Task: estimate the GGA-PBEsol result for tetragonal Ta2WRu (#123) (ε_[110] = -3%, uniaxial).
Answer: atomic volume 15.9 Å^3/atom

Q: What does r²SCAN give for Ca3Cu8Sn4 (P63mc)?
A: The atomic volume is 18.3 Å^3/atom.

Q: What does r2SCAN+U give for Li3Fe2Si2O8 (P1)?
A: The atomic volume is 11.0 Å^3/atom.

Q: What does r²SCAN give for monoclinic ScZrTi2N5 (#8)?
A: The atomic volume is 12.4 Å^3/atom.

Task: estimate the r²SCAN result for cubic ReO3 (Pm-3m) (-2.25% uniaxial strain along [110]).
Answer: atomic volume 13.1 Å^3/atom
In experiments on unstrained ReO3 (Pm-3m), the volume is 13.02 Å³/atom (diffraction).

Task: estimate the r2SCAN+rVV10 result for Cs2CaI4 (I4/mmm).
Answer: atomic volume 49.9 Å^3/atom

Q: What does r²SCAN give for tetragonal ThTc2Ru2B4 (#81)?
A: The atomic volume is 12.8 Å^3/atom.

Q: What does r2SCAN+rVV10 give for tetragonal AgAuBr4 (#140)?
A: The atomic volume is 27.0 Å^3/atom.

Task: estimate the PBE+D3(BJ) result for Al2PSb (P-4m2) (-1% uniaxial strain along [100]).
Answer: atomic volume 24.2 Å^3/atom

Q: What does GGA-PBE give for hexagonal LaZnGa (#186)?
A: The atomic volume is 23.4 Å^3/atom.

Q: What does r2SCAN+rVV10 give for YGaCl (P-3m1)?
A: The atomic volume is 23.9 Å^3/atom.

Q: What does r²SCAN give for orthorhombic Cs3Au3Sb2 (#64)?
A: The atomic volume is 40.2 Å^3/atom.